DFT results

Within DFT (r2SCAN), NiAgCu$_6$ (#25) is found to have a unit cell dimension a of 2.616 Å, a b-axis lattice constant of 8.406 Å, a unit cell dimension c of 4.398 Å, a density of 9.404 g/cm3, a mean NN distance of 2.504 Å and a shortest bond length from Ni to its first coordination sphere of 2.469 Å.

Experimentally, NiS2 (Pa-3) has a density of 4.435 g/cm³ (300 K). Within r2SCAN+D3(BJ), NiS$_2$ (#186) is found to have a unit cell dimension a of 3.323 Å, a unit cell dimension c of 10.11 Å, a density of 4.219 g/cm3, a mean NN distance of 2.245 Å, a shortest bond length from S to its first coordination sphere of 2.244 Å and a longest center-to-vertex distance in the S coordination polyhedron of 2.247 Å.

Within DFT-PBEsol, Ga4Al2PAs5 (Pm) is found to have a unit cell dimension a of 5.617 Å, a b-axis lattice constant of 3.986 Å and a unit cell dimension c of 11.96 Å.

In experiments on Cu2S (P43212), a = 3.996, c = 11.287 Å (diffraction) and the density is 5.93 g/cm³ (tetragonal, quenched high-pressure form, specific gravity). Within DFT-PBEsol, tetragonal chalcocite (Cu$_2$S) is found to have a unit cell dimension a of 4.039 Å, a unit cell dimension c of 10.37 Å, a density of 6.248 g/cm3 and a mean NN distance of 2.263 Å.

Within BLYP, EuCdGeS$_4$ (#40) is found to have a unit cell dimension a of 10.603 Å, a b-axis lattice constant of 10.542 Å and a unit cell dimension c of 6.626 Å.

Within DFT (r2SCAN), ScAl$_2$N$_3$ (#119) ([001] axis strained uniaxially by +1%) is found to have a unit cell dimension a of 3.190 Å, a unit cell dimension c of 13.83 Å, a density of 3.325 g/cm3, a mean NN distance of 1.944 Å, a shortest bond length from Al to its first coordination sphere of 1.916 Å and a longest center-to-vertex distance in the Al coordination polyhedron of 1.918 Å.

Within DFT-PBEsol, Ba$_2$PtCuAl$_4$ (#38) is found to have a unit cell dimension a of 7.240 Å, a b-axis lattice constant of 4.199 Å, a unit cell dimension c of 12.23 Å, a density of 5.727 g/cm3 and a mean NN distance of 2.706 Å.